Computed values

DFT (r2SCAN) run on NaBaBr3 in Pnma finished: volume = 32.4 Å³ per atom
DFT (r2SCAN) run on defect chalcopyrite mercury thiogallate finished: volume = 22.9 Å³ per atom; vs measured: volume 22.21 Å³/atom (diffraction)
DFT (r2SCAN) run on LaBeSi in I4_1md, no. 109 finished: volume = 20.4 Å³ per atom
PET-OMat-S (machine-learned potential) run on ordered In0.75Ga0.25As in R3m, no. 160 finished: volume = 28.2 Å³ per atom
DFT (r2SCAN) run on Cs2AgAlC6 in Pmm2 finished: volume = 24.5 Å³ per atom
DFT (r2SCAN) run on CaInBr3 in Cmcm, no. 63 finished: volume = 32.8 Å³ per atom
PBEsol+D3(BJ) run on Na5Li3Te4 in P-43m finished: volume = 27.0 Å³ per atom
r²SCAN+rVV10 run on Ba4CdZnP4 in P21 finished: volume = 29.4 Å³ per atom
DFT (PBE) run on NpPd2Cd3 in P6/mmm, no. 191 finished: volume = 21.5 Å³ per atom
PET-OMat-S (machine-learned potential) run on Ga3BAs4 in P-43m, no. 215 finished: volume = 21.0 Å³ per atom
DFT (r2SCAN) run on Na11Li(PO4)4 in P-42_1c, no. 114 finished: volume = 11.9 Å³ per atom
rev-vdW-DF2 run on Tl2Pt3O4 in I4/mmm, no. 139 finished: volume = 19.2 Å³ per atom
DFT (r2SCAN) run on SnSbTe in P3m1, no. 156 finished: volume = 32.9 Å³ per atom
r²SCAN+U run on cobalt sulfate in Cmcm, no. 63 finished: volume = 11.2 Å³ per atom; vs measured: CoSO4 (Pnma): volume 11.45 Å³/atom (diffraction)
r²SCAN+U run on BaMn2O8 in Fddd, no. 70 finished: volume = 14.7 Å³ per atom
r²SCAN+D3 run on potassium orthovanadate in I-42m, no. 121 finished: volume = 18.1 Å³ per atom; vs measured: volume 17.82 Å³/atom (diffraction)